Calculated properties

Task: estimate the r²SCAN result for AgCuIn (space group I4mm, tetragonal) (-1.5% (100) biaxial strain).
Answer: c lattice constant 9.259 Å, D_calc 9.414 g cm⁻³, average nearest-neighbor distance 2.737 Å, min. In–1NN distance 2.778 Å, first-shell In bond distance (max.) 3.379 Å and out-of-plane strain normal to (100) 3.139 %

Q: What does r²SCAN give for CsZnBiF6 (space group P312, trigonal) (-1% (10-10) biaxial strain)?
A: The c lattice constant is 6.292 Å, the D_calc is 4.632 g cm⁻³, the average nearest-neighbor distance is 2.174 Å, the min. Zn–1NN distance is 2.040 Å, the first-shell Zn bond distance (max.) is 2.047 Å and the out-of-plane strain normal to (10-10) is 1.161 %.

Task: estimate the r²SCAN result for Ti substituting for Zr (next to 2 C and 4 N) in Hf3Zr3CN3 (space group P1) (1 in 9) (remark: doubtful: the result may have an error that comes from the set-up or the analysis).
Answer: c lattice constant 8.095 Å

Q: What does r²SCAN give for tetragonal SrCuO2 (+2.25% [100] uniaxial strain)?
A: The c lattice constant is 3.440 Å, the D_calc is 5.723 g cm⁻³, the average nearest-neighbor distance is 2.114 Å, the min. Cu–1NN distance is 1.934 Å, the first-shell Cu bond distance (max.) is 1.997 Å and the average transverse strain is -0.614 %.
Experiment gives unstrained SrCuO2 (Cmcm) a density of 5.32 g/cm³ (single crystal, X-ray density). Experiment gives unstrained SrCuO2 (P4/mmm) a = 3.926, c = 3.432 Å (powder).